Simulation summary

Crystal, Symmetry, Case, Theory, Remark, Result, experimental value
Ti4Fe3Co, Pmmm, -, DFT (r2SCAN), -, magnetization M 0.14 μB/atom, -
monoclinic AgGa(SeO₄)₂, No. 12, hole transport, HSE06 + spin-orbit coupling, "The holes are so heavy that they may hop rather than move in bands, which the calculation assumes", maximum power factor per unit relaxation time (PF/τ) at room temperature 12 ×10¹⁰ W/(m K² s); maximum power factor per unit relaxation time (PF/τ) at 600 K 11 ×10¹⁰ W/(m K² s); maximum power factor per unit relaxation time (PF/τ) at 900 K 11 ×10¹⁰ W/(m K² s), -
CaRh2Ga, P63/mmc, -, DFT (r2SCAN), -, bulk resistivity times mean free path along the axis where the product is largest 26.9 ×10⁻¹⁶ Ω m², -
monoclinic Au₁₂In₅Si₂ (gold indium silicide), No. 12, -, DFT (r2SCAN), -, Au 5d projected DOS at the Fermi level (states/eV per Au atom) 0.064; In 5s projected DOS at the Fermi level (states/eV per In atom) 0.084; In 5p projected DOS at the Fermi level (states/eV per In atom) 0.27; Si 3p projected DOS at the Fermi level (states/eV per Si atom) 0.30, -
monoclinic Rb₂Li₂PbO₄ (rubidium lithium lead oxide), No. 12, -, r2SCAN shifted to the HSE06 gap, -, n(589 nm) nearly ⊥ ab 1.93; b-axis refractive index at 589 nm 2.00; refractive index for 589 nm light polarised at an angle of 7° to the a-axis 2.04, -
hexagonal K₆Na₃AlSb₄ (potassium sodium aluminum antimonide), No. 194, -, r2SCAN+rVV10, -, rms atomic displacement of potassium per Cartesian direction at 298 K 0.160 Å; rms atomic displacement of sodium per Cartesian direction at 298 K 0.167 Å; rms atomic displacement of aluminum per Cartesian direction at 298 K 0.121 Å; rms atomic displacement of antimony per Cartesian direction at 298 K 0.130 Å, -
orthorhombic Sc₃S₄ (scandium sulfide), No. 65, -, anisotropic Eliashberg theory in r2SCAN, -, anisotropic Migdal–Eliashberg critical temperature T_c calculated with r²SCAN 0.2 K, -
rhombohedral Nb₂W₃Mo₂ intermetallic, No. 166, -, DFT (r2SCAN), -, Mo NQCC (absolute value) 0.153 MHz; frequency of the uppermost Mo NQR line 0.046 MHz, -
hexagonal ScPo, No. 194, (202̄1) face, DFT (r2SCAN), -, specific surface energy 0.60 J m⁻², -
B1 NaBr, -, -, r2SCANh, -, calculated band gap E_g 5.68 eV, band gap = 7.1 eV
ScCrRh4Ga2, P4/mmm, -, DFT (r2SCAN), -, density of states at the Fermi level 0.46 per eV per atom, -
monoclinic MnFeP₄O₁₂, No. 15, -, hybrid DFT (HSE06), -, maximum magnitude of the atomic-sphere moment μ(Mn) 4.23 μ_B; maximum magnitude of the atomic-sphere moment μ(Fe) 3.47 μ_B, -
γ-GaSe, No. 160, +1% uniaxial deformation along [112̄0], rev-vdW-DF2, -, atomic volume 25.0 Å^3/atom, unstrained GaSe (P63/mmc): volume = 24.24 Å³/atom (diffraction)
orthorhombic RhPd₆Pt₂ intermetallic, No. 71, -, DFT (PBEsol), -, electronic DOS in a window of about ±0.4 eV centered on the Fermi energy 1.697 states/eV per atom; mixing energy relative to RhPt₈ and RhPd₈ in the I4/mmm structure -10.40 meV per atom, -
orthorhombic Y₃Au₄Zn₂ intermetallic, No. 38, -, r2SCAN+rVV10, -, atomic volume 20.5 Å^3/atom, -
V2MoMn3B4, Amm2, -, DFT (r2SCAN), -, elastic tensor component C44 183 GPa; elastic tensor component C55 217 GPa; elastic tensor component C66 240 GPa, -
orthorhombic WCrNi intermetallic, No. 74, -, PET-OMat-S (machine-learned potential), -, heat of formation 0.05 eV per atom, -
monoclinic Li₃NiIn₂O₆ (lithium nickel indium oxide), No. 12, -, r2SCAN+U, -, Curie–Weiss θ -2.3 K, -
hexagonal U₂Co₃Al intermetallic, No. 194, -, DFT (r2SCAN), -, DOS at the Fermi level (SOC included) 1.06 per eV per atom, -
rhombohedral UReO₆ (uranium rhenium oxide), No. 148, -, r2SCAN+rVV10, -, heat of formation -2.40 eV per atom, -
Ba3S4I2, C2/c, "(11-1) surface, ending in I over Ba, from the bulk band edges", r2SCAN+rVV10, -, surface electron affinity 2.55 eV, -
monoclinic InRuO₄ (indium ruthenium oxide), No. 14, -, DFT (r2SCAN), -, phonon free energy F_ph(50 K) 68 meV per atom; phonon free energy F_ph(100 K) 66 meV per atom; phonon free energy F_ph(200 K) 58 meV per atom; phonon free energy F_ph(298 K) 42 meV per atom; phonon free energy F_ph(600 K) -41 meV per atom; phonon free energy F_ph(1000 K) -208 meV per atom, -
trigonal Ba₃NiSb₂O₉, No. 164, -, r2SCAN+U, -, electric field gradient V_zz at Ni 0.137 ×10²¹ V/m²; η of the EFG at Ni 0.17; Ni NQCC (absolute value) 0.538 MHz; frequency of the uppermost Ni NQR line 0.270 MHz; electric field gradient V_zz at Sb 4.66 ×10²¹ V/m²; η of the EFG at Sb 0.04, -
triclinic Li₃MnTi₂Se₆ (lithium manganese titanium selenide), No. 2, -, DFT (r2SCAN), -, heat of formation -1.30 eV per atom, -